First-principles data

La3Sc2Ga3O12 in Ia-3d / HSE / computed direct band gap 5.02 eV / computed energy gap including spin-orbit interaction 5.01 eV
HgAl2S4 in I-4 / HSE / computed direct band gap 3.23 eV / computed energy gap including spin-orbit interaction 3.13 eV / computed smallest direct gap including spin–orbit coupling (SOC) 3.21 eV
K5TiCl8 in Cmmm / HSE / computed direct band gap 2.91 eV
BiSb3Te6 in R3m / HSE / computed direct band gap 0.54 eV / computed energy gap including spin-orbit interaction 0.12 eV / computed smallest direct gap including spin–orbit coupling (SOC) 0.16 eV [experiment: BiSb3Te6 (alloy, R-3m): band gap 0.17 eV (FTIR absorption edge)]
CsSb in P21/c / HSE / computed direct band gap 1.19 eV [experiment: CsSb (P212121): band gap 0.8 eV]
CaSnAs2 in I-42d / HSE06+D3 / computed direct band gap 1.26 eV / density ρ 4.70 g/cc / ΔE vs. competing phases 163 meV/atom
KAg2PS4 in I-42m, geometry: r2SCAN / G0W0@PBE / computed direct band gap 3.04 eV
NaHIBr in Cm / r2SCAN+rVV10 / computed direct band gap 4.33 eV / computed energy gap including spin-orbit interaction 3.92 eV